r²SCAN+rVV10 gives NbB2(0001) (P6/mmm)/BaTiO3(010) (Amm2) a shortest film–substrate distance of 1.97 Å and an interface dipole Δ of 1.01 eV.
DFT (r2SCAN) gives BaMo4O8(PO4)2 (I-42m) an energy above the hull (EAH) of 0.0 meV per atom, an atomisation energy per atom of 5.71 eV atom⁻¹ and a crystallographic density Dx of 4.43 g/cm³.
r²SCAN+U predicts that NiCoO3 (nickel cobalt oxide) (R-3) has a highest magnetic moment on any atom of 1.33 Bohr magnetons, a net magnetization of 0.26 T and an energy change from FM to the most stable non-FM ordering of 61 meV per magnetic atom.
AM05 predicts that Si3C (Pmn21) (-1.5% biaxial strain in the (100) plane, other dimensions held) has a near-Fermi-level density of states (DOS, window half-width ≈ 0.2 eV) of 0.113 states/eV per atom, a strain energy per atom of 7.514 meV per atom and a mean in-plane stress σ∥ (positive = tensile) of -5.644 GPa.
DFT (r2SCAN) predicts that a neutral vacant Ti site in TiRu3O8 (titanium ruthenium oxide) (Immm) (titanium chemical potential at its upper limit) has a formation energy before geometry optimization of 12.19 eV.
r²SCAN+rVV10 predicts that Y4ZnSe2 (yttrium zinc selenide) (C2/m) has a closest Y–Se contact distance of 2.85 Å and a closest Y–Zn contact distance of 2.86 Å.
hybrid DFT (HSE06) predicts that Ni2GeS3 (Cc) has a magnitude of the largest Ni magnetic moment within atomic spheres of 0.90 Bohr magnetons.
r²SCAN+rVV10 gives Cs2CrTiS4 (Fddd) a closest Ti–S contact distance of 2.28 Å, a closest Cr–S contact distance of 2.33 Å and a closest Cs–S contact distance of 3.64 Å.
DFT (r2SCAN) predicts that ordered AgIn0.5Ga0.5S2 (I-4) has a CBM effective mass of 0.17 m_e.
DFT (r2SCAN) gives the La-Ni-Zn compound La4NiZn3 (P4/mmm) a number of electrons in occupied 5d states per La atom of 2.6, a band center ε_5d − EF of occupied La states of -1.68 eV, a number of electrons in occupied 4f states per La atom of 0.2, a band center ε_4f − EF of occupied La states of -1.04 eV, a number of electrons in occupied 3d states per Ni atom of 8.9 and a band center ε_3d − EF of occupied Ni states of -1.62 eV.
LDA+SOC predicts that MnCo3 (Pm-3m) has a computed energy band gap of 0.00 eV.
r²SCAN+rVV10 predicts that La4P3F (Cmmm) has an absorptive part of the interband relative permittivity at 3 eV of 5.6 and an absorptive part of the interband relative permittivity at 5 eV of 6.2.
r²SCAN+rVV10 gives a-TiO2–Ta2O5–ZnO (78.5 mol% TiO2, 7.5 mol% Ta2O5, 14 mol% ZnO) (remark: a learned potential made the glass) a κ_min (Cahill-Pohl, 300 K) of 1.1 W m⁻¹ K⁻¹, a Cahill minimum lattice thermal conductivity κ_min at high temperature of 1.3 W m⁻¹ K⁻¹, a longitudinal acoustic (LA) sound velocity vLA of 5.89 km s⁻¹ and a shear wave velocity of 3.09 km s⁻¹.
r²SCAN with HSE06 band edges predicts that a Sr antisite on the Ga site in Sr3Ga4O9 (strontium gallium oxide) (P-1) (Wyckoff position 2i (0.25, 0.75, 0.44)) has an unpaired-electron count n_unp at a net charge of +2 of 1, an unpaired-electron count n_unp at a net charge of +1 of 0.00, an unpaired-electron count n_unp at a net charge of 0 of 1 and an unpaired-electron count n_unp at a net charge of -1 of 0.00.
r²SCAN+SOC gives p-type conduction in BaMgBiF (barium magnesium bismuth fluoride) (P4/nmm) (remark: The undoped crystal's own electrons and holes change the coefficient by 10 μV/K or more up to 10¹⁸ per cm³ at 900 K, and the second set's often at heavier doping and lower temperature too. Those values hang on the gap, and on giving electrons and holes the same relaxation time. r2SCAN usually makes a gap too narrow. HSE06 gives these bands a gap of 0.90 eV) a peak thermoelectric power factor per relaxation time at 600 K for a thermopower magnitude of 100 μV/K or more of 11 ×10¹⁰ W/(m K² s) and a peak thermoelectric power factor per relaxation time at 900 K for a thermopower magnitude of 100 μV/K or more of 27 ×10¹⁰ W/(m K² s).
DFT (r2SCAN) predicts that Ca7Ge6 (Pnma) has a Ca-3d N(EF) per eV per Ca atom of 0.29, a Ge-4s N(EF) per eV per Ge atom of 0.007 and a Ge-4p N(EF) per eV per Ge atom of 0.52.
DFT (r2SCAN) predicts that Ba2Ag2WTe5 (barium silver tungsten telluride) (P-3) has a crystallographic density Dx of 6.63 g/cm³, an E_compound − E_competing phases of 124 meV per atom, an atomisation energy per atom of 3.71 eV atom⁻¹ and a Fermi-level density of states of 0.24 per eV per atom.
DFT (r2SCAN) predicts that UNbC2 (uranium niobium carbide) (R-3m) (spin polarization neglected) has a cell volume per atom of 12.9 Å^3/atom.
PET-OMat-S+D3(BJ) (machine-learned potential) predicts that CdO (cadmium oxide) (R3m) (remark: without LO-TO splitting) has an ω_max(Γ) of 446 cm-1. Experiment gives CdO (rocksalt, Fm-3m) a highest zone-centre phonon of 262 cm⁻¹ (infrared measurements).
r²SCAN+rVV10 predicts that Cs4PbO3 (cesium lead oxide) (P2_1) has a closest Pb–O contact distance of 2.16 Å and a closest Cs–O contact distance of 2.74 Å.
DFT (PBEsol) predicts that ordered Sc0.5In0.25Al0.25N (C2/m) has a lowest zone-center optical phonon frequency (negative if imaginary) of 149.1 cm-1, an orientationally averaged electronic relative permittivity εr,∞ of 8.403 and an isotropically averaged refractive index n(λ → ∞) of 2.899.
DFT (r2SCAN) predicts that the Hf-Ta-Rh compound Hf3TaRh2 (P4/mmm) has a spectral width of the hyperbolic regime of 0.00 eV and an interband ε2 averaged over 800–2500 nm of 46.
GAM gives Tl2PdF3Br (Amm2) (remark: doubtful: it relaxed to a cell whose proportions differ from the given one's by over 8%) a CBM effective mass of 1.07 m_e.
DFT (r2SCAN) predicts that Ba8In8O19 (barium indium oxide) (Cm) has a K/G of 2.31, a longitudinal sound velocity vL of 4.89 km s⁻¹, a S-wave velocity VS of 2.56 km s⁻¹, an average elastic wave velocity vm of 2.87 km s⁻¹, a TD of 329 K and a glass limit of κ_lat of 0.83 W m⁻¹ K⁻¹.